Calculated properties

compound & symmetry & case & functional & remark & volume [Å³/atom] & experiment \\
\hline
monoclinic Pb2HgSnTe4 & P2/m, no. 10 & - & WC & - & 32 & - \\
monoclinic PbBr4 & C2/c, no. 15 & at 8 GPa & r²SCAN+D3(BJ) & - & 26 & - \\
orthorhombic La2Ir3Ge5 & Ibam, no. 72 & - & r2SCAN meta-GGA & - & 19 & - \\
tetragonal ScTcO4 & I41md, no. 109 & - & r2SCAN meta-GGA & - & 11 & - \\
trigonal Ni2PtSn6 & P-31m, no. 162 & - & r2SCAN meta-GGA & - & 22 & - \\
BaAg2AlS4 & I-42m & - & HISS & - & 23 & - \\
orthorhombic Mg2Rh3Sn & Cmmm, no. 65 & - & r2SCAN meta-GGA & - & 15 & - \\
monoclinic SiTeSe & P21/c, no. 14 & - & r²SCAN+rVV10 & - & 30 & - \\
In3GaO6 & R3 & - & r2SCAN meta-GGA & - & 12 & - \\
SrPd2Bi3 & C2/m & - & r²SCAN+rVV10 & - & 26 & - \\
hexagonal CaGaSn & P63/mmc, no. 194 & - & r2SCAN meta-GGA & - & 26 & - \\
tetragonal MgO & P42/mnm, no. 136 & uniaxial strain ∥ [110]: -1.5% & r2SCAN meta-GGA & - & 12 & unstrained MgO (Fm-3m): volume 9.44 Å³/atom (diffraction) \\
L12 HfIr3 & - & - & DFT-LDA & - & 15 & volume 15.13 Å³/atom (diffraction) \\
spinel ZnFe2O4 & - & - & r²SCAN+U & - & 11 & volume 10.74 Å³/atom (diffraction) \\
SrPdAs & P63/mmc & - & r2SCAN meta-GGA & - & 24 & - \\
tetragonal Ni5CuAl4 & P4/mmm, no. 123 & - & r2SCAN meta-GGA & - & 12 & - \\
hexagonal TmNiGe & P63/mmc, no. 194 & - & HSE06 hybrid DFT & doubtful & 17 & - \\
Ti2NiPtGa2 & P-6m2 & - & r2SCAN meta-GGA & - & 15 & - \\
Pb5S2Se3 & R3m & - & HSE06 hybrid DFT & - & 37 & - \\
monoclinic C2H4N2O2 & P21/c, no. 14 & at 6 GPa & r²SCAN+D3(BJ) & - & 7 & C2H4N2O2 (P21/c) at ambient pressure: volume 8.97 Å³/atom (100 K, diffraction) \\
tetragonal Ba2PoF2 & I4/mmm, no. 139 & - & r²SCAN+rVV10 & - & 27 & - \\
CdZn4SeTe4 & R3m & +2.4% biaxial strain in the (10-10) plane & HISS & - & 29 & - \\
cubic Y2CuZn & Fm-3m, no. 225 & - & r2SCAN meta-GGA & - & 22 & - \\
orthorhombic Ru6AlSi5 & Immm, no. 71 & - & r2SCAN meta-GGA & - & 12 & - \\